When BaSi2O2N2 (space group P2_1/c) is calculated with an estimate of Ce³⁺'s light (r2SCAN+U ΔSCF and a learned potential's force constants), the estimated ΔE_Stokes(Ce³⁺) is 0.32 eV and the estimated FWHM of each of the two Ce³⁺ emission bands at 300 K is 218 meV.
When ZrLu2O5 (space group Cmcm) is calculated with an estimate of Ce³⁺'s light (PBEsol ΔSCF and a learned potential's force constants), the estimated ΔE_Stokes(Ce³⁺) is 0.23 eV and the estimated FWHM of each of the two Ce³⁺ emission bands at 300 K is 211 meV.
When Cs3YI6 (space group P21/c) is calculated with an estimate of Ce³⁺'s light (PBEsol ΔSCF and a learned potential's force constants), the estimated ΔE_Stokes(Ce³⁺) is 0.14 eV and the estimated FWHM of each of the two Ce³⁺ emission bands at 300 K is 143 meV.
When ZnCaSrLiPN4 (space group P2_1) is calculated with an estimate of Ce³⁺'s light (r2SCAN+U ΔSCF and a learned potential's force constants) (remark: in a strongly distorted host), the estimated ΔE_Stokes(Ce³⁺) is 0.51 eV and the estimated FWHM of each of the two Ce³⁺ emission bands at 300 K is 296 meV.
When LuSiO2N (space group C2/c) is calculated with an estimate of Ce³⁺'s light (PBEsol ΔSCF and a learned potential's force constants), the estimated ΔE_Stokes(Ce³⁺) is 0.11 eV and the estimated FWHM of each of the two Ce³⁺ emission bands at 300 K is 143 meV.